Calculated properties

[GGA-PBEsol] KCs3Br4 [Pm-3m]: transverse elastic wave velocity in the polycrystal = 1.301 km s⁻¹, Debye temperature derived from elastic moduli = 122.1 K
[r2SCAN, for one domain at 0 K] NaTaO3 [R3c]: absolute value of the piezoelectric charge constant d_33 along the c axis = 24.9 pC/N
[GGA-PBEsol] GaScN2 [R3m]: static dielectric constant κ = 12.4
[PBE+D3(BJ)] ScSbSe2Te [R3m]: electron band mass = 0.55 m_0
[GGA-PBEsol] antifluorite sodium oxide: lowest zone-centre optic mode frequency (negative when imaginary) = 239.2 cm^-1, average κ_L at 300 K = 7.973 W/mK, Tr(κ_L)/3 at 300 K with zero isotopic mass variance = 7.974 W/mK
[r2SCAN+U] NiZnF5 [C2/c]: maximum local moment m_max = 0.96 Bohr magnetons, volume magnetization μ_0M = 0.00 T, FM stabilisation energy against the most favourable competing order = -1 meV per magnetic atom
[r²SCAN] Cs2SbF5 [Cm]: calculated direct band gap = 5.30 eV
[GGA-PBEsol] ruthenium [Fm-3m]: bulk modulus B = 344 GPa; vs experiment: Ru (hcp, P63/mmc): bulk modulus 319.1 GPa (powder, 300 K, XRD compression curve to 151 GPa)
[GGA-PBEsol] InAl2Sb2As [I-4m2]: density = 4.708 g/cm³, ⟨d_NN⟩ = 2.614 Å, cell parameter a = 4.331 Å, c-axis lattice parameter = 18.32 Å, mean distance between the antimony site and the 4 closest atoms = 2.713 Å
[r2SCAN+rVV10] MoAlRbI7 [C2/m]: density = 4.61 g/cm³, energy relative to the most stable decomposition products = 18 meV per atom, atomization energy per atom = 2.89 eV/atom
[r²SCAN] PtTe [R-3m]: solar absorptivity of a planar surface = 36 %, localised surface plasmon Q factor (−ε_1/ε_2) for 633 nm light = 0.27, reflectivity R(λ = 633 nm) = 63 %, T_vis (daylight, 10 nm thick film) = 24 %
[GGA-PBEsol] δ-HAlO2 [Pmn21]: orientationally averaged effective hole mass (harmonic average) = 1.136 m_0, VRH shear modulus G = 152.2 GPa, VRH-averaged elastic modulus E = 355.9 GPa, Poisson's ratio (Voigt–Reuss–Hill average) = 0.169, v_L (polycrystal) = 10.34 km s⁻¹; vs experiment: shear modulus 145.2 GPa (single crystal, Brillouin scattering), longitudinal speed of sound 10.04 km/s (single crystal, 295 K, Brillouin scattering)
[r²SCAN] bismuth manganite [R3c]: maximum local moment m_max = 3.42 Bohr magnetons, volume magnetization μ_0M = 0.76 T, abs((N_↑ − N_↓)/(N_↑ + N_↓)) at E_F = 100 %; vs experiment: BiMnO3 (C2/c): net moment 0.78 μB/atom (at 5 K); BiMnO3 (monoclinic perovskite, C2): ordered moment 3.2 μB (for Mn, 20 K, neutron powder diffraction)
[GGA-PBEsol] V2SSe3, 2D sheet, in the W2SSe3 lattice: maximum atom-resolved spin moment = 0.829 Bohr magnetons
[r2SCAN+rVV10] TlP4Cl [P21/m]: bulk modulus B = 25 GPa
[MACE-MPA-0 (machine-learned potential)] VPdSi [P4/nmm]: lowest zone-centre optic mode frequency (negative when imaginary) = 110.8 cm^-1